Simulation summary

According to r2SCAN+D3(BJ), orthorhombic hydrogen chloride (HCl) in Cmc21, no. 36 (at 1 GPa) (remark: without LO-TO splitting) has a highest Γ-point phonon frequency of 2611 cm^-1. Measurements on HCl (Cmc21) at ambient pressure find a highest zone-centre phonon of 2748 cm⁻¹ (77 K, vibrational spectroscopy).

According to PET-MAD-S 1.6 (machine-learned potential), RaSr4O5 in C2/m (remark: without LO-TO splitting) has a highest Γ-point phonon frequency of 395 cm^-1.